DFT results

According to r²SCAN+rVV10, CsHf2Br9 [P2/c] has an electron effective mass mn* (density of states) of 3.7 m0, an effective density of states for electrons at T = 300 K of 1.8e+20 cm^-3, an energy offset of the second conduction band from the first of 0.02 eV, a hole effective mass mp* of 4.3 m0, an effective hole mass for density of states calculations of 5.1 m0 and an effective valence band density of states (300 K) of 2.9e+20 cm^-3.

At the r²SCAN+rVV10 level, GdAuS2 [R-3m] shows a magnetic moment of 0.00 Bohr magnetons per atom.

According to r²SCAN+rVV10, FeIn2S4 [I-42m] (T/K = 600) has a κph of 3.5 W/(m·K), a lattice thermal conductivity κ_pure of isotopically pure material of 3.5 W/(m·K), a lattice thermal conductivity κL for 100 nm grains of 2.3 W/(m·K), a lattice component of thermal diffusivity of 2.1 mm²/s, a volumetric heat capacity at constant volume of 1.68 MJ/(m³ K) and a heat-capacity-weighted anharmonic phonon linewidth as a percentage of frequency of 3.0.

According to r2SCAN, Mo2Rh9Cu [P4/mmm] has an average Bader charge of Mo of 1.07 e, an average Bader charge of Rh of -0.26 e and an average Bader charge of Cu of 0.22 e.

At the r2SCAN level, Cu2ZnSnS4 [P-42c] shows a √⟨u²⟩ per Cartesian component for Cu at 298 K of 0.124 Å, a √⟨u²⟩ per Cartesian component for Zn at 298 K of 0.107 Å, a √⟨u²⟩ per Cartesian component for Sn at 298 K of 0.091 Å and a √⟨u²⟩ per Cartesian component for S at 298 K of 0.094 Å.

According to r2SCAN, Y3NS2 [P-3m1] has a 4d orbital population per Y atom (occupied states) of 1.8, a DOS-weighted average of E − EF over occupied Y 4d states of -3.63 eV, a 2p orbital population per N atom (occupied states) of 4.2, a DOS-weighted average of E − EF over occupied N 2p states of -3.77 eV, a 3p orbital population per S atom (occupied states) of 4.6 and a DOS-weighted average of E − EF over occupied S 3p states of -5.39 eV.

According to r2SCAN, Zr2Mn2In [Cmmm] has an average volume of zirconium atoms by Bader partitioning of 17.8 Å^3, an average volume of manganese atoms by Bader partitioning of 18.3 Å^3 and an average volume of indium atoms by Bader partitioning of 26.1 Å^3.

According to r²SCAN with hybrid band edges, amorphous Hf0.8Sr0.2O1.1N0.47 on GaN (remark: a learned potential made the glass) has a hole barrier height of -0.136 eV.

At the r2SCAN level, Sr2MnHfS5 [Cmc21] shows a size of the spin moment per manganese atom with spin-orbit interaction included of 4.03 μ_B.

At the HSE06 level, B substituting for Si (site 2 of 2) in SnSiGe2 [P-4m2] (1 in 6) (remark: doubtful: it includes the strain energy of another functional's geometry) shows a substitution energy E_sub of 1.35 eV.

At the r2SCAN level, ordered ZnSe0.5S0.5 [P-4m2] shows an αe of 0.459, a polaron binding energy E_pol (electron) of 17 meV, a polaron-renormalized electron effective mass of 0.18 m0, a hole–LO-phonon Fröhlich coupling αh of 0.897, a polaron binding energy Ep (holes) of 33 meV and a polaron mass for holes of 0.68 m0.

According to r2SCAN, La2PdCu3Sn4 [P-4m2] has a 5d orbital population per La atom (occupied states) of 2.2, a DOS-weighted average of E − EF over occupied La 5d states of -2.23 eV, a 4f orbital population per La atom (occupied states) of 0.2, a DOS-weighted average of E − EF over occupied La 4f states of -1.63 eV, a 4d orbital population per Pd atom (occupied states) of 9.3 and a DOS-weighted average of E − EF over occupied Pd 4d states of -3.24 eV.

At the r2SCAN level, CrRh3S4 [P-43m] shows a 3d orbital population per Cr atom (occupied states) of 5.4, a DOS-weighted average of E − EF over occupied Cr 3d states of -3.02 eV, a 4d orbital population per Rh atom (occupied states) of 8.1, a DOS-weighted average of E − EF over occupied Rh 4d states of -3.11 eV, a 3p orbital population per S atom (occupied states) of 4.2 and a DOS-weighted average of E − EF over occupied S 3p states of -5.48 eV.

At the r2SCAN level, RbScW2O8 [P-3m1] shows a cohesive energy per atom with spin-orbit coupling (SOC) of 6.24 eV/atom.

According to r2SCAN, a dilute solid solution of lead in ordered Ta0.5Nb0.5C [R-3m] has a ΔH_sol(Pb) of 6.28 eV, a solution energy of Pb at the solubility limit of 6.28 eV and a Pb impurity relaxation volume Ω_rel of 8.8 Å^3.

According to r2SCAN, Ni4SnAs3 [Imm2] has a spectral width of the hyperbolic regime of 0.00 eV and an avg. Im ε_inter for λ from 800 to 2500 nm of 40.

At the r2SCAN level, tetragonal Mo5Si3 [I4/mcm] shows a Mo 4d projected DOS at the Fermi level (states/eV per Mo atom) of 0.71 and a Si 3p projected DOS at the Fermi level (states/eV per Si atom) of 0.061.

At the r2SCAN level, Cs2SnGe3O9 [P63/m] shows an average volume of cesium atoms by Bader partitioning of 33.2 Å^3, an average volume of tin atoms by Bader partitioning of 9.7 Å^3, an average volume of germanium atoms by Bader partitioning of 8.0 Å^3 and an average volume of oxygen atoms by Bader partitioning of 16.0 Å^3.

According to PBE, A15 Ti3Au has a volume of 16.7 Å^3/atom. As measured, it has a volume of 16.54 Å³/atom (diffraction).

At the r2SCAN level, SrNiGe [C2/m] shows an electronic DOS at the Fermi energy of 0.54 per eV per atom.

According to r2SCAN, MgHf [Pmmn] has an electronic DOS at the Fermi energy of 0.50 per eV per atom.

According to PBEsol, AuCu I (uniaxially strained by -2% along [100]) has a DOS near EF (about ±0.2 eV) of 0.261 states/eV per atom, an average Fermi velocity of 10.08 10⁵ m/s and a uniaxial stress (tension positive) of -3.789 GPa.

At the r2SCAN level, ordered Cs0.5Li0.5I [P4/nmm] (uniaxially strained by +1.5% along [001]) shows an average Poisson strain of -0.132 %.

At the r²SCAN+rVV10 level, Er2GeI2 [P-3m1] shows a ΔEf of -1.41 eV/atom.

According to r2SCAN, SrNbO3 [Imma] has a minimum plasma frequency over polarization directions of 4.65 eV, an intermediate-to-maximum principal plasma frequency ratio of 0.99, a solar absorptance of a flat surface of 37 %, a daylight transmittance at a film thickness of 10 nm of 96 %, a plasmonic quality factor −ε1/ε2 at 633 nm of 3.18 and a reflectance (633 nm) of 74 %.

According to r2SCAN, Th2Al [I4/mcm] has an elastic shear modulus of 28 GPa and an E of 74 GPa.

According to r²SCAN+rVV10, Cs2BiTe3 [Cmcm] has a 5p orbital population per Cs atom (occupied states) of 6.0, a DOS-weighted average of E − EF over occupied Cs 5p states of -9.42 eV, a 6s orbital population per Bi atom (occupied states) of 2.0, a DOS-weighted average of E − EF over occupied Bi 6s states of -11.38 eV, a 6p orbital population per Bi atom (occupied states) of 2.6 and a 5s orbital population per Te atom (occupied states) of 1.9.

At the r2SCAN level, Ag3Cu3P2S8 [P1] shows an average volume of silver atoms by Bader partitioning of 20.7 Å^3, an average volume of copper atoms by Bader partitioning of 13.8 Å^3, an average volume of phosphorus atoms by Bader partitioning of 11.2 Å^3 and an average volume of sulfur atoms by Bader partitioning of 22.7 Å^3.

At the PBEsol level, a neutral Sr vacancy (Vac(Sr)) (site 1 of 2) in Sr4MoVO8 [Cmmm] (28-atom simulation cell, with respect to the elemental phases) (remark: doubtful) shows a formation enthalpy of 3.66 eV.

According to r²SCAN+rVV10, a Cd-for-Sb substitution (Cd(Sb)) (site 1 of 2) in GeSb2Te4 [R3m] (site fraction 1/8) has a calculated max. energy gap near EF of 0.306 eV and a calculated E_gap (HOMO-LUMO) of 0.000 eV.

At the PBEsol level, the BaPd2Ge (11-20) surface [P63/mmc] (film thickness 4.4 Å) shows a calculated energy gap of 0.00 eV.

At the r2SCAN level, K3PtHS2O6Cl2 [Cmc21] shows a volume of 18.5 Å^3/atom. In the lab, K3PtHS2O6Cl2 (Cmc21) shows a volume of 18.66 Å³/atom (diffraction).